First-principles data

Sr$_{2}$Mn(BO$_{3}$)$_{2}$ [R-3m, no. 166] | HSE06 | calculated energy gap 4.32 eV
LaPtGa2Al4 [P4/mmm] | r2SCAN | L* 76 | color coordinate a* -1 | CIE 1976 b* coordinate 1 | CIELAB chroma C* 1
Sr2GaNbO6 [I4/m] | LDA | formation energy -3.14 eV/atom
C$_{14}$H$_{26}$MnO$_{20}$S$_{2}$ [P-1, no. 2] | r²SCAN+U+rVV10 | Mn magnetic moment 4.29 μ_B
LiV$_{2}$O$_{4}$ [R-3m, no. 166] | r²SCAN+U | mean atomic volume 10.0 Å^3/atom [measured: LiV2O4 (Fd-3m): volume 10.00 Å³/atom (295 K, diffraction)]
antiperovskite Co$_{3}$CuN | r²SCAN+DMFT at 600 K with a fixed double counting | relative change in resistivity for a tenfold reduction in the assumed scattering rate 37 % | κ$_{e}$(600 K) from paramagnetic DMFT 20.6 W/m·K
Ba$_{2}$Te$_{3}$O$_{8}$ [C2/c, no. 15] | HSE06 | calculated E$_{g}$ (direct) 4.94 eV | calculated band gap including spin-orbit coupling 4.92 eV | calculated direct band gap with SOC 4.92 eV
Sr$_{5}$Ca$_{5}$Sb$_{6}$ [Amm2, no. 38] | r²SCAN+rVV10 | number of electrons outside the atoms per formula unit 0.66
HfNb$_{2}$C$_{3}$(10-11) surface [P-3m1, no. 164], C-terminated, with Nb, C and Nb beneath | r2SCAN | work function Φ 4.82 eV
Mg$_{2}$Sn(110)/GaAs(110) | r²SCAN+rVV10 | W$_{sep}$ 0.859 J/m^2 | closest atomic contact across the interface 2.60 Å | interface dipole (ID) -0.806 eV
SrSnN$_{2}$ [R-3m, no. 166] | the relaxation of a second structure type (r²SCAN) | DFT band gap change on transformation to the chalcopyrite structure 0.07 eV | volume change on transformation to the chalcopyrite structure 17.7 %
Ga$_{2}$VO$_{4}$ [Imma, no. 74], temp. 300 K | r²SCAN+U | cubic anharmonicity of the forces at classical thermal amplitudes as a percentage of the harmonic term 16 | percent of heat-carrying phonon scattering due to four-phonon processes 3 | percentage of lattice thermal conductivity from wave-like tunnelling 2